{"compound": "ilmenite-type calcium tin oxide", "system": "-1% [11-20] uniaxial strain", "method": "rigid-ion Morse (force field)", "mean atomic volume [Å^3/atom]": 13.3, "lab value": "unstrained CaSnO3 (R-3): volume = 13.29 Å³/atom (diffraction)"}
{"compound": "La2Rh2Ga", "space_group": "C2/c", "method": "r2SCAN", "g(E_F) [per eV per atom]": 0.45}
{"compound": "orthorhombic RbAlS2", "space_group": "Ama2, orthorhombic", "method": "SevenNet-0 (machine-learned potential)", "mean atomic volume [Å^3/atom]": 33.4}
{"compound": "In3GaSb4", "space_group": "I-42m", "method": "r²SCAN+rVV10", "second-order elastic constant C11 [GPa]": 70.6, "second-order elastic constant C12 [GPa]": 36.8, "second-order elastic constant C13 [GPa]": 37.1, "second-order elastic constant C33 [GPa]": 70.2, "second-order elastic constant C44 [GPa]": 32.5, "second-order elastic constant C66 [GPa]": 32.5}
{"compound": "monoclinic Pb3ZrTi2O12", "space_group": "P2/c, monoclinic", "method": "HSE06", "calculated smallest direct gap [eV]": 1.90}
{"compound": "monoclinic silicon ditelluride (SiTe2)", "space_group": "P21/c, monoclinic", "system": "evaluated at temperature T = 300 K", "method": "r²SCAN+rVV10", "κ_ph [W/m-K]": 1.4, "lattice thermal conductivity κ_pure of isotopically pure material [W/m-K]": 1.4, "lattice thermal conductivity κ_L for 100 nm grains [W/m-K]": 1.1, "phonon thermal diffusivity [mm²/s]": 1.2, "heat capacity at constant volume (C_v) [MJ/(m³ K)]": 1.13, "anharmonic linewidth/frequency (heat-capacity-weighted, %)": 0.96}
{"compound": "tetragonal MnFe3Al4", "space_group": "P4/mmm, tetragonal", "system": "substitutional Co impurity at the Fe site (Co_Fe) (site 2 of 2), substitution level 1/12", "method": "r2SCAN", "remark": "doubtful: the cells may be in different spin or electronic states, so their differences needn't come from the stated change", "substitutional energy [eV]": -1.03}
{"compound": "Fe5Zn3", "space_group": "Cmmm", "method": "r2SCAN", "formation energy [eV atom⁻¹]": 0.00}
{"compound": "orthorhombic WNi6Sb", "space_group": "Pmm2, orthorhombic", "method": "r2SCAN", "CIELAB lightness L*": 82, "CIE 1976 a* coordinate": 0.00, "CIELAB yellow-blue coordinate b*": 0.00, "C* (CIELAB color)": 0.00}
{"compound": "tetragonal PdCu4", "space_group": "I4/m, tetragonal", "method": "r2SCAN", "lattice constant a [Å]": 5.763, "unit cell dimension c [Å]": 3.674, "volumetric mass density [g/cc]": 9.814, "mean nearest-neighbour distance [Å]": 2.529}
{"compound": "Tb3CuSiSe7", "space_group": "P63", "system": "Zr on Tb's site", "method": "r²SCAN with HSE06 band edges", "unpaired electron count excluding 4f shells at charge +1": 0.00, "unpaired electron count excluding 4f shells at charge 0": 1, "unpaired electron count excluding 4f shells at charge -1": 2}
{"compound": "MnInHfS3", "space_group": "Cmcm", "system": "at 300 K", "method": "r2SCAN", "ω at 50% κ_ph accumulation (100 nm grains) [1/cm]": 79, "ω at 90% κ_ph accumulation (100 nm grains) [1/cm]": 273}
{"compound": "hexagonal Ba3Sr3As4P2", "space_group": "P-62m, hexagonal", "method": "r²SCAN+rVV10", "band gap pressure coefficient [meV/GPa]": 12.6, "calculated band gap volume deformation potential [eV]": -0.53, "calculated derivative of the smallest direct gap with respect to ln V [eV]": 0.43, "inverse volume compressibility [GPa]": 42.1}
{"compound": "ScZrAu", "space_group": "Cmcm", "method": "r2SCAN", "calculated E_g (with SOC) [eV]": 0.00}
{"compound": "Sr3W2O9", "space_group": "R-3c", "method": "r2SCAN", "remark": "elastically unstable", "volumetric mass density [g/cc]": 6.89}
{"compound": "trigonal Pb2Bi2Se2S3", "space_group": "P-3m1, trigonal", "method": "r²SCAN shifted to the HSE06 gap with spin–orbit coupling", "ordinary index n_o at 589 nm (E ⊥ c)": 5.11, "n (E ∥ c, λ = 589 nm)": 5.20}
{"compound": "rhombohedral BiInS2", "space_group": "R3m, rhombohedral", "method": "PET-OMat-S (machine-learned potential)", "minimum optical phonon frequency ω_min at the Γ point (imaginary modes negative) [1/cm]": 43.36}
{"compound": "rhombohedral Na3Np3HfS8", "space_group": "R-3m, rhombohedral", "method": "r²SCAN shifted to the HSE06 gap", "static refractive index n(0)": 2.57, "optical dielectric constant": 6.62, "real refractive index (589 nm)": 3.08, "Δn(λ → ∞)": 0.576, "Δn at 589 nm": 1.114, "energy at which direct absorption first reaches 1 per micrometre [eV]": 1.30}
{"compound": "monoclinic La2BiO5", "space_group": "P21/c, monoclinic", "system": "electron carriers", "method": "HSE06 with spin–orbit coupling", "absolute Seebeck coefficient S(T = 600 K) at doping level N = 1e+18 cm⁻³ [μV/K]": -7, "absolute Seebeck coefficient S(T = 600 K) at doping level N = 1e+19 cm⁻³ [μV/K]": -25, "absolute Seebeck coefficient S(T = 600 K) at doping level N = 1e+20 cm⁻³ [μV/K]": -139, "absolute Seebeck coefficient S(T = 600 K) at doping level N = 1e+21 cm⁻³ [μV/K]": -63}
{"compound": "monoclinic NH4VO(PO4)·H2O", "space_group": "P21, monoclinic", "method": "r²SCAN+U+rVV10 and HSE06", "ε_s": 6.1}
{"compound": "triclinic Fe5Sb(PO4)6", "space_group": "P1, triclinic", "method": "r²SCAN+U", "mean Bader effective charge Q_B of Fe [e]": 1.88, "mean Bader effective charge Q_B of Sb [e]": 3.25, "mean Bader effective charge Q_B of P [e]": 3.90, "mean Bader effective charge Q_B of O [e]": -1.50}
{"compound": "tetragonal YNi2Al5", "space_group": "I4/mmm, tetragonal", "method": "r2SCAN", "Im ε_inter at ħω = 3 eV": 18, "Im ε_inter at ħω = 5 eV": 9.0}
{"compound": "monoclinic indium monoselenide", "space_group": "C2/m, monoclinic", "method": "r²SCAN+rVV10", "one-dimensional rms displacement of In atoms at 298 K [Å]": 0.125, "one-dimensional rms displacement of Se atoms at 298 K [Å]": 0.116}
{"compound": "monoclinic AgIr(SO4)2", "space_group": "C2/m, monoclinic", "system": "substitutional Sr impurity at the Ag site (Sr_Ag), at the chemical potential limit most favorable to the defect", "method": "r²SCAN with HSE06 band edges", "remark": "further charges may be stable", "defect formation energy ΔH_D,q (q = +1, E_F = E_V) [eV]": -0.20, "defect formation energy ΔH_D,q (q = 0, E_F = E_V) [eV]": 2.28}
{"compound": "monoclinic Fe2Pt3Ni2", "space_group": "Cm, monoclinic", "system": "-3% biaxial strain in (010), no Poisson relaxation", "method": "r2SCAN", "DOS near E_F (about ±0.2 eV) [states/eV per atom]": 0.756, "near-E_F spin polarization [%]": -55.02, "largest single-site spin moment (m_max) [μB]": 3.078}
{"compound": "delafossite PdCoO2", "space_group": "R-3m", "system": "+0.75% uniaxial strain along [1-100]", "method": "HSE06", "minimum optical phonon frequency ω_min at the Γ point (imaginary modes negative) [1/cm]": 171.7}
{"compound": "rhombohedral LaPt9In2", "space_group": "R-3m, rhombohedral", "method": "r2SCAN", "spectral width of the hyperbolic regime [eV]": 0.00, "mean interband ε″ (800–2500 nm)": 52}
{"compound": "Au(NO2)(NO3)4", "space_group": "P21/c", "method": "r²SCAN+rVV10", "calculated smallest direct gap [eV]": 2.42, "calculated E_g (with SOC) [eV]": 2.37}
{"compound": "6H-perovskite Ba3MgRu2O9", "method": "r2SCAN", "formation energy [eV atom⁻¹]": -2.34}
{"compound": "orthorhombic Ti4Sb2P", "space_group": "Pbam, orthorhombic", "method": "r2SCAN", "mean interband ε″ (800–2500 nm)": 30}
{"compound": "rhombohedral CsLi2CeCl6", "space_group": "R-3, rhombohedral", "method": "r²SCAN+U", "magnetisation μ_0M [T]": 0.036}
{"compound": "Sb2Te3 on SnSe2", "method": "r²SCAN+rVV10 with HSE06 band edges", "remark": "unreliable, as it has next to no gap; this method failed a lab check: barrier for holes", "valence band offset of SnSe2 with respect to Sb2Te3 [eV]": -1.16}